DFT results

DFT (r2SCAN) predicts that ScYO2Te [No. 11] (at T = 300 K) has a lattice contribution to the thermal conductivity of 6.4 W m-1 K-1, a lattice thermal conductivity without isotope scattering of 6.5 W m-1 K-1, a phonon thermal conductivity for a grain size of 100 nm of 4.4 W m-1 K-1, a lattice thermal diffusivity (D_lat) of 3.5 mm²/s, a constant-volume heat capacity of 1.86 MJ/(m³ K) and a heat-capacity-weighted anharmonic linewidth-to-frequency ratio in percent of 1.6.
r²SCAN+U predicts that the (1 1 0) face of Ca4Al6O13 (C4A3) [No. 217] (remark: may be polar) has a γ_surf of 1.6 J m⁻².
hybrid DFT (HSE06) gives the Mg-vacancy pair (Mg_In–V_In) in zinc blende indium monophosphide (remark: Mg_In–v_In can rearrange into a lower defect; v_In can rearrange into a lower defect) a complex binding energy (Mg_In^{1-} + V_In^{2-} → (Mg_In–V_In)^{3-}, energy released on pairing) of -0.38 eV.
DFT (r2SCAN) predicts that SnAg2F7 [No. 15] has a hole effective mass mh* at 14° from [100] of 1.7 m0, a hole mass along the b-axis of 9.4 m0 and a hole effective mass at 14° from the c* axis of 23 m0.
DFT (r2SCAN) predicts that RbO6 [No. 15] has an atomic volume of 16 Å3/atom.
DFT (r2SCAN) predicts that NaErGeO4 [Pnma] has a mean phonon frequency ⟨ω⟩ for Na atoms of 205 1/cm, a mean phonon frequency ⟨ω⟩ for Er atoms of 139 1/cm, a mean phonon frequency ⟨ω⟩ for Ge atoms of 301 1/cm and a mean phonon frequency ⟨ω⟩ for O atoms of 448 1/cm.
r²SCAN+rVV10 gives Sr2Sb2S5 [No. 14] a second-order elastic constant C11 of 60.2 GPa, a second-order elastic constant C12 of 14.0 GPa, a second-order elastic constant C13 of 17.8 GPa, a second-order elastic constant C22 of 71.6 GPa, a second-order elastic constant C23 of 14.4 GPa and a second-order elastic constant C33 of 57.6 GPa.
DFT (r2SCAN) predicts that Sn2ZnMgBa [No. 119] has an interband ε2 averaged over 800–2500 nm of 18.
DFT (r2SCAN) gives the (100) surface of V5Mo [C2/m] (11.0 Å film) an E_vac − EF of 3.9 eV.
DFT (r2SCAN) gives Mg2BO3F [No. 62] (at T = 300 K) a third- to second-order force ratio F3/F2 in percent at classical thermal displacements of 14, a percentage of the inverse lifetime of heat-carrying phonons due to four-phonon collisions of 7 and a wave-like tunneling share of κL in percent of 8.
r²SCAN+rVV10 predicts that Mo2SiO7 [P-1] has a site magnetic moment (max.) of 0.41 μ_B, a magnetization of 0.00 T and a min(E_non-FM) − EFM of -2 meV per magnetic atom.
hybrid DFT (HSE06) gives the H-H pair (H_i–H_i) in β-trisilicon tetranitride [No. 176] a complex binding energy (Fermi energy at the valence band edge, energy released on pairing) of -0.84 eV, a complex binding energy (Fermi energy at mid-gap, energy released on pairing) of 2.15 eV, a complex binding energy (Fermi energy at the conduction band edge, energy released on pairing) of -0.37 eV and a complex binding energy (neutral defects, energy released on pairing) of 4.29 eV.
r²SCAN+rVV10 shifted to the HSE06 gap predicts that PuAcK2Se4 [No. 10] has a refractive index at 589 nm approximately along c* of 2.12, a refractive index at 589 nm in a direction 3° from the a axis of 2.28 and a refractive index for 589 nm light polarised parallel to the b-axis of 2.32.
r²SCAN with HSE06 band edges gives a substitutional Mg impurity at the Y site in hexagonal diyttrium dioxide sulfide (remark: further charges may be stable) a number of unpaired electrons in the 0 charge state of 1 and a number of unpaired electrons in the -1 charge state of 0.00.
vdW-DF-cx predicts that VW2Si2 [No. 127] (remark: doubtful: it includes the strain energy of another functional's geometry) has a formation energy per atom of -0.1 eV/atom.
DFT (r2SCAN) predicts that W2ScC3 [No. 194] has a ρ_calc of 11.48 g/cm3, an energy relative to competing phases of 14 meV/atom, a cohesive energy Ec of 7.50 eV/atom and a DOS(EF) of 0.38 per eV per atom.
DFT (r2SCAN) predicts that HfScN2 [No. 123] has a second-order elastic constant C11 of 495 GPa, a second-order elastic constant C12 of 145 GPa, a second-order elastic constant C13 of 111 GPa, a second-order elastic constant C33 of 543 GPa, a second-order elastic constant C44 of 180 GPa and a second-order elastic constant C66 of 209 GPa.
DFT (r2SCAN) gives Sc5MgZn4 [P4/mmm] a mean Sc Bader volume of 13.3 Å^3, a mean Mg Bader volume of 23.8 Å^3 and a mean Zn Bader volume of 26.0 Å^3.
DFT (r2SCAN) predicts that PdNb5 [No. 65] has a real relative permittivity (n² − k²) at 633 nm of -15 and an ε″(633 nm) of 29.
DFT (r2SCAN) gives AgBaF4 [No. 63] an elastic shear modulus of 12.3 GPa, a Young's modulus E of 33.4 GPa, a ν of 0.35, a ρ_calc of 5.26 g/cm3, a bulk modulus −V(∂P/∂V) of 29.7 GPa and an A^U of 3.9.
DFT (r2SCAN) predicts that ZnRh2La2 [No. 71] has a real relative permittivity (n² − k²) at 633 nm of 3.7 and an ε″(633 nm) of 15.
r²SCAN+U+rVV10 predicts that Li5MnI8 [Cmmm] has an unscreened plasma frequency of 0.40 eV, an RMS Fermi velocity of 0.88 ×10⁵ m/s, an electrical resistivity times electron MFP of 303 ×10⁻¹⁶ Ω m², a lowest plasma frequency ωp of 0.37 eV, a Drude plasma energy (maximum over directions) of 0.43 eV and a resistivity scaling figure of merit ρλ for the best axis of 283 ×10⁻¹⁶ Ω m².
r²SCAN+rVV10 gives Pt3MnSe8 [No. 166] (at T = 600 K) a lattice contribution to the thermal conductivity of 11 W m-1 K-1, a lattice thermal conductivity without isotope scattering of 11 W m-1 K-1, a phonon thermal conductivity for a grain size of 100 nm of 6.3 W m-1 K-1, a lattice thermal diffusivity (D_lat) of 6.2 mm²/s, a constant-volume heat capacity of 1.82 MJ/(m³ K) and a heat-capacity-weighted anharmonic linewidth-to-frequency ratio in percent of 0.96.
r²SCAN with HSE06 band edges predicts that a Mg-on-Al antisite defect in magnesium aluminium oxide spinel [No. 227] (remark: further charges may be stable) has a PL FWHM (300 K, electron capture, initial charge 0) of 0.79 eV.
DFT (PBEsol) gives tetragonal scheelite BiVO4 [I41/a] (+1% biaxial strain in the (001) plane) (remark: without LO-TO splitting) a highest Γ-point phonon frequency of 802 1/cm. As measured, unstrained BiVO4 (monoclinic, C2/c) has a highest zone-centre phonon of 825 cm⁻¹ (powder, Raman spectroscopy).
DFT (r2SCAN) predicts that Cu5Cl7 [P-1] has a magnetization of 0.094 T and a spin polarisation P(EF) of -100 %.
DFT (r2SCAN) gives an AlIn3Eu2(01-13) slab [No. 156] a γ_surf of 0.9 J m⁻².
WC gives ZnNiY2 [No. 123] (remark: without LO-TO splitting) a highest Γ-point phonon frequency of 181 1/cm.
DFT (r2SCAN) gives IrHo [No. 221] an atomic volume of 19 Å3/atom. In experiments on it, the volume is 19.36 Å³/atom (diffraction).
DFT (r2SCAN) gives a Zn2AgBO4(1 0 3) slab [No. 121] a γ_surf of 0.9 J m⁻².
SCAN gives HfSe [No. 194] (remark: doubtful: it includes the strain energy of another functional's geometry) a ΔE relative to P-6m2 of 121.7 meV/atom.
PET-OMAD-S (machine-learned potential) gives diamond (carbon) an atomic volume of 6 Å3/atom. Experiment gives C (Fd-3m) a volume of 5.67 Å³/atom (323 K, diffraction).